Calculated properties

Experiment gives Cu2MnIn (Fm-3m) a volume of 15.02 Å³/atom (diffraction). With r2SCAN, we obtain for Cu2MnIn (space group Fm-3m) a mean atomic volume of 14.7 A^3/atom.